Compound & Space group & Case & Functional & Remark & Result & lab value \\
\hline
Li3Ni4F18 & R3 & - & r2SCAN+U & - & mass per unit volume 3.78 g/cc; energy relative to the most stable decomposition products 23 meV per atom & - \\
NaLiCu2O4 & P-1 & +1.5% biaxial strain in the (010) plane, other dimensions held & MACE-MPA-0 (machine-learned potential) & - & strain energy per atom 2.258 meV per atom; average in-plane stress (tensile positive) 2.076 GPa & - \\
NaCl-type YAs & - & - & PBEsol & - & volume 24 Å^3/atom & volume = 24.21 Å³/atom (diffraction) \\
Mn(IO3)F & Pnma & - & r²SCAN & - & maximum on-site magnetic moment 4.13 μB; saturation magnetic polarisation Js 0.00 T; energy of the lowest non-ferromagnetic order relative to the ferromagnetic state -17 meV per magnetic atom & - \\
half-Heusler TiNiSi & - & at 5 GPa & PBEsol & without LO-TO splitting & highest phonon wavenumber at q = 0 (without LO–TO splitting) 361 cm^-1 & - \\
Sr2CoTi2O7 & C2/c & - & r2SCAN+U & - & volume 13 Å^3/atom & - \\
ZrNI & P42/nmc & - & HSE06 & - & calculated minimum direct band gap 2.35 eV & - \\
In & I4/mmm & +2% uniaxial strain along [100] & PBEsol & - & volume 26 Å^3/atom & unstrained In (I4/mmm): volume = 25.49 Å³/atom (diffraction) \\
Cs4PbMnSe4 & I-4 & - & PBE & - & maximum on-site magnetic moment 4.11 μB; saturation magnetic polarisation Js 0.00 T; energy of the lowest non-ferromagnetic order relative to the ferromagnetic state -14 meV per magnetic atom & - \\
Bi2SiO5 & Cmc21 & - & r²SCAN & - & net spin moment 0.0 Bohr magnetons per atom & - \\
ZnTe, doped with 10^17.5 cm⁻³ Na, grown at 320 °C with anion share 0.3 & - & - & VASP (PBEsol with hybrid band edges) & - & log10 of the hole concentration in cm⁻³ 12.68; log10(compensating charge concentration [cm^-3]) 16.34; log10 of the solubility limit in cm⁻³ 14.65; dopant supersaturation 0.237 eV & - \\
CdFeTeO6 & P312 & - & r2SCAN+U & - & mass per unit volume 5.95 g/cc; energy relative to the most stable decomposition products 62 meV per atom & - \\
BaLaCo2O6 & P4/nmm & - & r²SCAN & - & volume 12 Å^3/atom & - \\
WMoSi4 & Cccm & - & r²SCAN & - & formation energy from the elements -0.3 eV/atom & - \\
2H-CdI2 & - & - & r2SCAN+rVV10 & - & formation energy from the elements -0.7 eV/atom & formation enthalpy = -48 kcal/mol, or -0.694 eV/atom (CdI2 type, 298 K) \\
VNbCP & R3m & - & PBEsol & - & directionally averaged resistivity–mean free path product 10.61 10⁻¹⁶ Ω m²; basal-plane ρλ 9.324 10⁻¹⁶ Ω m²; c-axis resistivity–mean free path product 14.64 10⁻¹⁶ Ω m²; Poisson's ratio from the Hill-averaged bulk and shear moduli 0.287; polycrystalline longitudinal elastic wave velocity vl 7.719 km s⁻¹; transverse wave speed cT in a polycrystalline solid 4.219 km s⁻¹ & - \\
NiCuAl3 & P3m1 & - & PBEsol & - & mass per unit volume 4.840 g/cc; mean NN distance 2.424 Å; a 4.061 Å; c-axis length 4.881 Å; mean distance d_avg of the 11 nearest atoms from the Ni site 2.544 Å & - \\
Nb2Pd3Be12Ga2 & R-3m & - & r²SCAN & - & volume 11 Å^3/atom & - \\
Rb2LiCrF6 & Fm-3m & - & r2SCAN+U & - & mass per unit volume 4.20 g/cc & - \\
Bi2Sc3InSb2Te12 & - & 2D sheet & PBE & doubtful & E_vac − E_VBM 5.2 eV & - \\
PdTl & P63/mmc & - & r²SCAN & - & mass per unit volume 11.92 g/cc; energy of cohesion 3.30 eV/atom; total DOS at the Fermi energy 0.33 per eV per atom & - \\
RbPbF3 & R3c & - & at 0 K, r2SCAN & - & largest clamped electro-optic coefficient 9.79 pm/V; clamped n³r along the optimal direction 42.0 pm/V; maximum ratio of clamped n³r to the dielectric constant in the field direction 3.54 pm/V & - \\
BaCdC2O6 & R-3m & - & PBEsol & without LO-TO splitting & highest phonon wavenumber at q = 0 (without LO–TO splitting) 1414 cm^-1 & - \\
CuBe2InTe4 & I-42m & - & r²SCAN & - & volume 26 Å^3/atom & - \\